Computed values

triple perovskite barium cobalt niobate | r2SCAN+U | 1D u_rms(Ba) at 0 K: 0.036 Å | 1D u_rms(Co) at 0 K: 0.040 Å | 1D u_rms(Nb) at 0 K: 0.031 Å | 1D u_rms(O) at 0 K: 0.059 Å
AuSbTeO6 in P-31c, no. 163 | r2SCAN | reflectance dip wavelength: 460 nm | R at the reflectance dip: 10 %
SiPN3 in P21 | r2SCAN | refractive index for light polarized at θ = 89° from z and φ = 180° from x: 1.929 | index of refraction for b-polarized light: 1.973 | refractive index for light polarized at θ = 1° from z and φ = 0° from x: 2.048
amorphous SiO2, Ba on Si's site | HSE06 (remark: this method failed its lab check; a learned potential made the glass; HSE06 spreads holes too much in silica) | site-to-site spread (1σ) of the (-1/-2) transition level above the valence band maximum: 0.42 eV
MgRh3(SO4)6 in R3 | r2SCAN | bulk modulus −V(∂P/∂V): 64.2 GPa
CaCuMnTe3 in P21/m | r2SCAN+rVV10 (remark: without LO-TO splitting) | top zone-centre optical mode: 189 1/cm
LiNbO3-type zinc tin trioxide in R3c, no. 161 | r2SCAN (remark: signs depend on the cell's orientation) | piezoelectric stress constant (e15): -0.46 C/m2 | piezoelectric stress constant (e22): -0.06 C/m2 | piezoelectric stress constant (e31): -0.89 C/m2 | piezoelectric stress constant (e33): -0.54 C/m2
KHoMo2O8 in Pbcn, no. 60 | r2SCAN | B/G: 1.98 | longitudinal sound velocity vL: 3.60 km s⁻¹ | transverse speed of sound: 1.98 km s⁻¹ | mean sound velocity vm: 2.21 km s⁻¹ | Debye temperature (ΘD): 264 K | minimal lattice thermal conductivity (k_min): 0.68 W/(m·K)
K3Cd2SbO6 in C2/m, Si on Sb's site | r2SCAN with HSE06 band edges (remark: further charges may be stable) | ZPL energy for electron capture by the 0 charge state: 1.66 eV | structural relaxation energy after a defect of charge 0 captures an electron: 0.94 eV | average phonon energy for electron capture in charge state 0: 59 meV | lower bound on the Huang–Rhys factor S for electron capture in charge state 0: 15.9 | classical barrier for nonradiative electron capture in the 0 charge state: 0.14 eV | vertical emission energy for radiative electron capture by the 0 state: 0.72 eV
alpha-caesium lead chloride | LAK | stiffness matrix element C33: 58.6 GPa | stiffness matrix element C44: 4.5 GPa | stiffness matrix element C66: 4.5 GPa [measured: C44 5.04 GPa (by ultrasound)]
KHoBeF6 in P21/m, no. 11, Ho 3d core level, reference: holmium, in space group 194 | r2SCAN | core-level binding energy shift: -0.73 eV | core-level shift excluding final-state screening: -4.83 eV | final-state contribution to the core-level shift: 4.10 eV
Ga2Al2Sb2O9 in Pbam | HSE06 | high-frequency relative permittivity: 3.80 | refractive index: 1.95 | birefringence δ: 0.058 | sub-bandgap reflectance: 0.104 | electronic polarizability αe: 21.0 Å³ per formula unit
CaGa4 in I4/mmm, (100) surface | r2SCAN | γ_surf: 0.72 J/m2
cobalt(III) phosphate in Pna21, no. 33 | r2SCAN+U | shear elastic modulus: 13.8 GPa | modulus of elasticity: 31.9 GPa | Poisson coefficient: 0.15 | mass density: 2.90 g/cm^3 | bulk modulus −V(∂P/∂V): 15.0 GPa | A^U: 1.4
Ti4CSb2 in Pbam, no. 55 | r2SCAN | volume-normalized absorption cross section of a small nanosphere in water (400–700 nm): 15 μm²/μm³ | volume-normalized absorption cross section of a small nanosphere in water (700–1350 nm): 5.7 μm²/μm³
potassium dioxodithiomolybdate in C2/c, no. 15, free holes | r2SCAN with spin–orbit coupling | thermopower S with 1e+18 carriers/cm³ at 300 K: 654 μV/K | thermopower S with 1e+19 carriers/cm³ at 300 K: 456 μV/K | thermopower S with 1e+20 carriers/cm³ at 300 K: 258 μV/K | thermopower S with 1e+21 carriers/cm³ at 300 K: 75 μV/K
CaYGa in Cmcm | r2SCAN | saturation magnetisation μ_0M_s: 0.027 T | spin polarisation P(EF): 50 %
BaVO3 in C2221 | r2SCAN+U | computed Eg (direct): 0.84 eV
Ga2AlN2As in Imm2, no. 44 | SevenNet-0 (machine-learned potential) | incompressibility: 84 GPa
CuRuAl2 in P4/mmm, no. 123, periodic 3/3 multilayer | LDA (remark: doubtful: it includes the strain energy of another functional's geometry) | formation energy from the elements: -0.45 eV per atom
InGaAs (In fraction 0.4375)–InAlAs (In fraction 0.375) heterointerface, (001) orientation, at the in-plane lattice constant of AlP0.6875Sb0.3125 | HSE06 with spin–orbit coupling | CBO (In0.375Al0.625As relative to In0.4375Ga0.5625As): 0.633 eV | VBO (In0.4375Ga0.5625As relative to In0.375Al0.625As): 0.358 eV | computed band gap Eg of In0.4375Ga0.5625As: 0.774 eV | computed band gap Eg of In0.375Al0.625As: 1.765 eV
Bi5Ti2Ta15Nb2O54 in P1, no. 1, (001) face | r2SCAN (remark: may be polar) | γ_surf: 1.12 J/m2
Tl2ZrCl4I2 in C2/m | r2SCAN | electron effective mass: 1.75 m_0
BaAg2GeSSe3 in P1, no. 1 | PBEsol | lowest ω_opt(Γ) (< 0 if imaginary): 30.14 1/cm
TaTi3V6W2 in R3m, no. 160 | N12 | computed E_gap: 0.00 eV
Ca2AsPS6 in R3, no. 146 | MACE-MPA-0+D3(BJ) (machine-learned potential) | lowest ω_opt(Γ) (< 0 if imaginary): 58.13 1/cm
YFeCuGe2 in I-4m2, no. 119 | r2SCAN | zz component of the Y electric-field-gradient tensor in its principal axis system: -1.23 ×10²¹ V/m² | ηQ(Y): 0.42 | zz component of the Fe electric-field-gradient tensor in its principal axis system: 1.88 ×10²¹ V/m² | ηQ(Fe): 0.65 | zz component of the Cu electric-field-gradient tensor in its principal axis system: 0.69 ×10²¹ V/m² | ηQ(Cu): 0.38
TiV2O6 in Cm | HSE06 | max abs(m) in V atomic spheres: 0.77 Bohr magnetons
olivine-type calcium thiosilicate, H interstitial, growth conditions giving the lowest defect formation energy | r2SCAN with HSE06 band edges | E_f(q = +1, EF = E_VBM): -0.34 eV | E_f(q = 0, EF = E_VBM): 2.76 eV | E_f(q = -1, EF = E_VBM): 4.29 eV
Cu2CoSiS4 in I-42m | r2SCAN | mean atoms-in-molecules (AIM) charge on Cu: 0.55 e | mean atoms-in-molecules (AIM) charge on Co: 0.92 e | mean atoms-in-molecules (AIM) charge on Si: 2.60 e | mean atoms-in-molecules (AIM) charge on S: -1.15 e
ZrIrSn in P-62m, no. 189 | r2SCAN | 4d orbital population per Zr atom (occupied states): 3.0 | EF-referenced center of mass of the occupied Zr 4d partial DOS: -2.82 eV | 5d orbital population per Ir atom (occupied states): 8.1 | EF-referenced center of mass of the occupied Ir 5d partial DOS: -3.19 eV | 5s orbital population per Sn atom (occupied states): 1.3 | EF-referenced center of mass of the occupied Sn 5s partial DOS: -8.64 eV
Pt2RhIn in I4/mmm | r2SCAN | plasma frequency: 5.06 eV | root-mean-square Fermi velocity: 4.63 ×10⁵ m/s | product of resistivity and mean free path: 11.0 ×10⁻¹⁶ Ω m² | smallest principal plasma frequency: 5.06 eV | largest principal plasma frequency: 5.07 eV | resistivity–mean free path product along the best axis: 10.1 ×10⁻¹⁶ Ω m²